Computed values

revPBE run on CA2 (CaAl4O7) (C2/c, #15) finished: heat of formation = -2.89 eV/atom; vs experimental value: formation enthalpy -950.7 kcal/mol (298 K)
r2SCAN+rVV10 run on 2×2×2 charge-density-wave titanium diselenide finished: Drude plasma frequency = 0.47 eV, square root of the mean-square Fermi velocity = 1.77 ×10⁵ m/s, resistivity–mean free path product (ρλ) = 441 ×10⁻¹⁶ Ω m², smallest principal plasma frequency = 0.33 eV, ω_p,max = 0.53 eV, best-axis ρλ = 362 ×10⁻¹⁶ Ω m²; vs experimental value: TiSe2 (P-3m1): plasma energy 0.992 eV (single crystal, in the basal plane, 300 K, Drude-Lorentz fit to infrared reflectance)